Computed values

[HSE06] NaCaVO4 in Cmcm, Zr substituting for V, 1 in 4 (remark: doubtful: the run may have ended in a false, metastable or unconverged electronic or spin state): calculated widest gap near the Fermi level = 3.828 eV, calculated gap between filled and empty levels = 0.000 eV, largest spin moment on one atom = 0.365 μB
[DD-r²SCANH] Mg2SiO4 in P-3m1, Ta substituting for Mg (site 1 of 2), 1 in 8: calculated widest gap near the Fermi level = 5.029 eV, calculated gap between filled and empty levels = 3.034 eV, net spin moment of the cell = 3 μB, largest spin moment on one atom = 2.083 μB [measured: undoped Mg2SiO4 (forsterite, Pnma): band gap 8.8 eV]
[DD-PBE0] ordered Mg0.5Zn0.5SiO3 in C2/c, #15, indium replacing zinc (In_Zn), 1 in 4: calculated widest gap near the Fermi level = 4.210 eV, calculated gap between filled and empty levels = 2.380 eV, net spin moment of the cell = 1 μB, largest spin moment on one atom = 0.260 μB
[PBEsol] famatinite-type In0.25Ga0.75N, neutral gallium-on-indium antisite defect (Ga_In), 32-atom cell: calculated widest gap near the Fermi level = 1.024 eV, calculated gap between filled and empty levels = 1.024 eV [measured: In0.25Ga0.75N (alloy, wurtzite, P63mc): band gap 2.71 eV (film, spectroscopic ellipsometry)]